Laboratory data

- MgTa2O6 (P42/mnm, 18 atoms per cell, polycrystal, X-ray diffraction): unit cell volume (measured) 205.2 Å³
- Fe2N (Pbcn, Z = 4): unit cell volume (measured) 119.1 Å³
- Cu3Se2 (P-421m, Z = 2, diffraction): unit cell volume (measured) 175.6 Å³
- KCuF3 (tetragonal distorted perovskite, I4/mcm, Z = 4, 78 K): unit cell volume (measured) 265.7 Å³
- ThGa2 (ThSi2 type, I41/amd, 12 atoms per cell): unit cell volume (measured) 264.5 Å³
- AlAu2Mn (Cu2AlMn type (L21), Fm-3m, Z = 4): unit cell volume (measured) 257 Å³
- FeSn (B35, P6/mmm, Z = 3): unit cell volume (measured) 107.6 Å³
- NiMnSb (half-Heusler C1b, F-43m, Z = 4): unit cell volume (measured) 208.2 Å³
- Cu4Ti3 (tetragonal, I4/mmm, 14 atoms per cell): unit cell volume (measured) 195.4 Å³
- MnRh2Pb (Fm-3m, Z = 4, diffraction): unit cell volume (measured) 246.6 Å³
- ZrRh3 (Cu3Au type, Pm-3m, Z = 1): unit cell volume (measured) 60.56 Å³
- Na4BeAlSi4O12Cl (beryllosodalite, tetragonal, I-4, 46 atoms per cell): unit cell volume (measured) 649.5 Å³